Calculated properties

We ran r2SCAN+rVV10 on tetragonal SrAu₂Sb₂ in P4/nmm and found that its density is 9.45 g/cm³.
When NiSiF6 in R-3 (at 600 K) is calculated with r2SCAN+U, the frequency below which heat is carried in 100 nm grains (50%) is 82 cm-1 and the frequency below which heat is carried in 100 nm grains (90%) is 235 cm-1.
When substitutional magnesium on the lithium site in trigonal LiCaYBr₆ in P3̄1c is calculated with r2SCAN+rVV10 with HSE06 band edges (remark: further charges may be stable), the unpaired electrons (charge +1) is 0.00 and the unpaired electrons (charge 0) is 1.
We ran r2SCAN on Zn4Ta2O9 in P-3c1 and found that its hydrostatic bulk modulus is 177 GPa.
When hexagonal ZnTe in P6₃mc (sheared by +1.8% between the [11̄00] and [112̄0] axes) is calculated with PBEsol on HSE06 bands with spin–orbit coupling, the electron mobility at 300 K (mean over directions) is 1255 cm²/(V s) and the hole mobility at 300 K (mean over directions) is 163.2 cm²/(V s). Experiment gives unstrained ZnTe (F-43m) an electron mobility of 0.033 m²/(V s) (298 K). Experiment gives unstrained ZnTe (zinc blende, F-43m) a hole mobility of 100 cm²/(V s) (approximate).
We ran r2SCAN on cubic Ti₄ON₃ in Pm3̄m (remark: metallic, and in good metals electrons carry most of the heat) and found that its electronic thermal conductivity by Wiedemann Franz at 300 K is 26 W/(m K), its bulk over shear modulus is 1.60, its longitudinal sound speed is 9.77 km/s, its transverse sound speed is 5.70 km/s, its mean sound speed is 6.32 km/s, its Debye temperature is 889 K and its minimum lattice thermal conductivity is 2.6 W/(m K).
We ran r2SCAN on trigonal RaCaOsO₆ in P312 and found that its nearest neighbours (Os–O) is 1.85 Å, its nearest neighbours (Ca–O) is 2.29 Å and its nearest neighbours (Ra–O) is 2.77 Å.
When (NH4)2Cu2P6O18·8H2O in P-1 is calculated with r2SCAN+U+rVV10, the energy above hull is 19 meV/atom and the density is 2.37 g/cm³.
We ran HISS+SOC on RhPt2Cu4Ni in I4/mmm and found that its volume is 12.8 Å³ per atom.
When CB electrons in rhombohedral NaYS₂ in R3̄m is calculated with HSE06 with spin–orbit coupling, the highest power factor over relaxation time (300 K) is 12 ×10¹⁰ W/(m K² s), the highest power factor over relaxation time (600 K) is 34 ×10¹⁰ W/(m K² s) and the highest power factor over relaxation time (900 K) is 61 ×10¹⁰ W/(m K² s).
When K3As in P63/mmc is calculated with r2SCAN+rVV10, the shear modulus is 8.0 GPa, the Young's modulus is 20.4 GPa, the Poisson ratio is 0.28, the density is 2.19 g/cm³, the hydrostatic bulk modulus is 15.5 GPa and the universal anisotropy index is 0.74. In experiments on it, the density is 2.14 g/cm³ (hexagonal, calculated density).
We ran r2SCAN on Mg4PdPt15 in P4/mmm and found that its states at the Fermi level per eV per atom of its element (Pd 4d) is 0.68 and its states at the Fermi level per eV per atom of its element (Pt 5d) is 0.88.
When Cu3Au-type Ni₃In (+1% [110] uniaxial strain) is calculated with MACE-MPA-0 (machine-learned potential), the lowest optical phonon at the zone centre (negative if imaginary) is 114.7 cm⁻¹.
When Ba2Pd6BiP in Pmmn is calculated with r2SCAN, the formation energy is -0.68 eV per atom.
When cubic NbNiCuIn in F4̄3m is calculated with r2SCAN, the mean Bader basin volume (Nb) is 14.8 Å³, the mean Bader basin volume (Ni) is 14.3 Å³, the mean Bader basin volume (Cu) is 13.6 Å³ and the mean Bader basin volume (In) is 16.7 Å³.
When tetragonal VPdPt₂ in P4/mmm is calculated with r2SCAN, the unscreened plasma energy of free electrons is 4.40 eV, the lowest plasmon is 22.01 eV, the sunlight absorbed by an opaque piece is 35 %, the daylight through a 10 nm film is 8 %, the width of hyperbolic range is 0.00 eV and the mean interband ε2 from 800 to 2500 nm is 41.
When Sc2SbTe in P-6m2 is calculated with r2SCAN, from the Fermi surface, the mean plasma frequency is 3.23 eV.
When trigonal BaPdRuO₆ in P312 is calculated with r2SCAN, the resistivity times mean free path along worst axis is 147 ×10⁻¹⁶ Ω m² and the spin polarisation of current is 100 %.
When rhombohedral Na₆CoBr₈ in R3̄m is calculated with r2SCAN+U+rVV10, the energy above hull is 14 meV/atom and the density is 3.49 g/cm³.
When cubic InScCu₄ in F4̄3m is calculated with PBEsol, the formation energy is -0.30 eV per atom.
We ran r2SCAN on orthorhombic Ca₂NiIr₂ in Immm and found that its computed band gap with spin-orbit coupling is 0.00 eV.
When SrFeTeO6 in P-31c is calculated with r2SCAN+U, the sizes of spin moments (with spin-orbit coupling, Fe) is 3.40 μB and the net spin moment (with spin-orbit coupling) is 4.00 μB per formula unit.
We ran HSE06 on substitutional silicon on the boron site in orthorhombic KCa₄(BO₃)₃ in Ama2 (site 4b, x/a = 0.25, y/b = 0.33, z/c = 0.82) and found that its transition level above valence band (+1/-1) is 4.78 eV and its transition level below conduction band (+1/-1) is 1.71 eV.
We ran r2SCAN+SOC on Sc2Si3Ge in R-3m and found that its volume is 16.5 Å³ per atom.
When hexagonal BiTeCl in P6₃mc is calculated with rVV10, the lattice constant a is 4.336 Å and the lattice constant c is 12.417 Å. When BiTeCl (P63mc) is measured, a = 4.245, c = 12.399 Å (hexagonal layered low-pressure phase, single crystal, single-crystal XRD).
We ran PET-OMat-S (machine-learned potential) on an ultrathin sheet of ordered W₀.₅Mo₀.₅S₁.₅Se₀.₅ (uniaxial strain of -2% in the sheet plane, transverse to the shortest primitive vector) (remark: without LO-TO splitting) and found that its highest zone-center phonon frequency is 433 cm⁻¹.
We ran PBEsol on orthorhombic K₂AgAs in Cmcm and found that its volume is 28.9 Å³ per atom. In the lab, K2AgAs (C2221) shows a volume of 29.86 Å³/atom (diffraction).
We ran r2SCAN on a neutral Pd vacancy in NdPdSb in P63/mmc (Pd-rich) (remark: Another defect let the crystal relax to a form that is 7 meV per atom lower, so the crystal may be unstable, though in a metal so small a gain may come from the sampling of k-points) and found that its unrelaxed formation energy is 1.08 eV and its change of net moment without 4f moments is 0.0 μB.
We ran r2SCAN+rVV10 on Pm-3m RuAl(100) on P-3m1 Ba5Nb4O15(0001) (remark: this method failed a lab check: work of separation) and found that its work of separation is 1.25 J/m².
When substitutional magnesium on the beryllium site in tetragonal BeCdSe₂ in I4̄2d (1 of 8 replaced) is calculated with HSE06 (remark: doubtful: it includes the strain energy of another functional's geometry), the substitution energy is -0.82 eV.
We ran r2SCAN on Pd2AgAu3 in P4/mmm and found that its absorption of a small sphere in water (400 to 700 nm) is 21 μm²/μm³ and its absorption of a small sphere in water (700 to 1350 nm) is 5.1 μm²/μm³.
We ran r2SCAN on Rh2CuIn in Fm-3m and found that its shear modulus is 59.2 GPa, its Young's modulus is 161 GPa, its Poisson ratio is 0.36, its density is 10.9 g/cm³, its hydrostatic bulk modulus is 187 GPa and its universal anisotropy index is 2.5.